PdNiBi (P-62m) was studied in PBEsol (remark: without LO-TO splitting), where its top zone-centre optical mode equals 256 1/cm.

triclinic ZnAgF5 (P-1) was studied in r2SCAN (remark: without LO-TO splitting), where its top zone-centre optical mode equals 590 1/cm.

Within r2SCAN+U, tetragonal CoBiSbO6 (P4_2nm) (remark: without LO-TO splitting) is found to have a top zone-centre optical mode of 728 1/cm.

rhombohedral Al2In3N2P3 (R3m) was studied in PBEsol (remark: without LO-TO splitting), where its top zone-centre optical mode equals 684 1/cm.

When unstrained SrO2 (I4/mmm) is measured, the highest zone-centre phonon is 865 cm⁻¹ (powder, Raman). SrO2 (Cmcm) (on the lattice of CaO2) was studied in r2SCAN (remark: without LO-TO splitting), where its top zone-centre optical mode equals 923 1/cm.

Within r2SCAN, tetragonal NiPtFe (I4mm) ((110) biaxial strain, ε = +1.6%) (remark: without LO-TO splitting) is found to have a top zone-centre optical mode of 269 1/cm.

AgAl2O3I (Cm) was studied in SevenNet-0 (machine-learned potential) (remark: doubtful: it relaxed to a cell whose proportions differ from the given one's by over 8%; without LO-TO splitting), where its top zone-centre optical mode equals 858 1/cm.

triclinic NaI·2H2O (P-1) was studied in r2SCAN+rVV10 (remark: without LO-TO splitting), where its top zone-centre optical mode equals 3636 1/cm.

monoclinic Lu3YSb2Te2 (Cm) was studied in SevenNet-0 (machine-learned potential) (remark: without LO-TO splitting), where its top zone-centre optical mode equals 154 1/cm.

Within r2SCAN, L12 TiPd3 (Pm-3m) (remark: without LO-TO splitting) is found to have a top zone-centre optical mode of 214 1/cm.

Within MACE-MPA-0 (machine-learned potential), tetragonal Al3Au5 (P4/mmm) (remark: without LO-TO splitting) is found to have a top zone-centre optical mode of 243 1/cm.

Within PBEsol, PbMgSn2Te4 (Cmmm) (remark: without LO-TO splitting) is found to have a top zone-centre optical mode of 174 1/cm.

Experimentally, Fe2O3 (corundum-type alpha, R-3c) has a highest zone-centre phonon of 614 cm⁻¹ (powder, Raman). Rh2O3(II)-type Fe2O3 (Pbcn) was studied in r2SCAN+U (remark: without LO-TO splitting), where its top zone-centre optical mode equals 663 1/cm.

Cu3Au-type Cu3Pt was studied in r2SCAN (remark: without LO-TO splitting), where its top zone-centre optical mode equals 233 1/cm.

rock-salt TaC (Fm-3m) ((110) biaxial strain, ε = -1%) was studied in AM05 (remark: without LO-TO splitting), where its top zone-centre optical mode equals 613 1/cm.

rhombohedral TaRbF6 (R-3m) was studied in PET-MAD-S 1.6 (machine-learned potential) (remark: without LO-TO splitting), where its top zone-centre optical mode equals 687 1/cm.

monoclinic C6H2Cl2O4 (P2_1/c) (under an applied pressure of 3 GPa) was studied in r2SCAN+D3(BJ) (remark: without LO-TO splitting), where its top zone-centre optical mode equals 3170 1/cm.

Within r2SCAN, monoclinic TiMoSiGe3 (C2) (remark: without LO-TO splitting) is found to have a top zone-centre optical mode of 351 1/cm.

rhombohedral BiLi2CsBr6 (R-3) ((10-10) biaxial strain, ε = +1%) was studied in r2SCAN+D4 (remark: without LO-TO splitting), where its top zone-centre optical mode equals 249 1/cm.

rhombohedral Th2SrB2O8 (R-3m) was studied in r2SCAN+rVV10 (remark: without LO-TO splitting), where its top zone-centre optical mode equals 937 1/cm.

tetragonal NaCsSe (P4_2/mmc) was studied in PET-OMat-S (machine-learned potential) (remark: without LO-TO splitting), where its top zone-centre optical mode equals 131 1/cm.

orthorhombic Sr5B3O9F (Pnma) was studied in r2SCAN (remark: without LO-TO splitting), where its top zone-centre optical mode equals 1327 1/cm.

rhombohedral BiSr4O6 (R-3c) was studied in r2SCAN (remark: without LO-TO splitting), where its top zone-centre optical mode equals 519 1/cm.

Within rVV10, triclinic C16H10ZnN4O2 (P-1) (remark: without LO-TO splitting) is found to have a top zone-centre optical mode of 3123 1/cm.

Experiment gives Cu2O4Se (P213) a highest zone-centre phonon of 831 cm⁻¹ (cubic P2_13, single crystal, 20 K, IR reflectance). cubic Cu2O4Se (P2_13) was studied in r2SCAN (remark: without LO-TO splitting), where its top zone-centre optical mode equals 798 1/cm.

rhombohedral AlGaZn3S6 (R3m) was studied in PET-OMAD-S+D3(BJ) (machine-learned potential) (remark: without LO-TO splitting), where its top zone-centre optical mode equals 443 1/cm.

Within PBEsol, rhombohedral In2SiS (R-3m) (remark: without LO-TO splitting) is found to have a top zone-centre optical mode of 243 1/cm.

Within MACE-MPA-0 (machine-learned potential), monoclinic LuCe3Te2SeS (Pm) (remark: without LO-TO splitting) is found to have a top zone-centre optical mode of 267 1/cm.

MnCo6 (C2/m) was studied in SevenNet-l3i5 (machine-learned potential) (remark: without LO-TO splitting), where its top zone-centre optical mode equals 266 1/cm.

Within PBEsol, orthorhombic MgBaS2 (Pmmn) (remark: without LO-TO splitting) is found to have a top zone-centre optical mode of 359 1/cm.

Within r2SCAN, monoclinic Al3GaPAs3 (Cm) ((010) biaxial strain, ε = -1%) (remark: without LO-TO splitting) is found to have a top zone-centre optical mode of 428 1/cm.

tetragonal ZnHf2 (I4/mmm) was studied in r2SCAN (remark: without LO-TO splitting), where its top zone-centre optical mode equals 164 1/cm.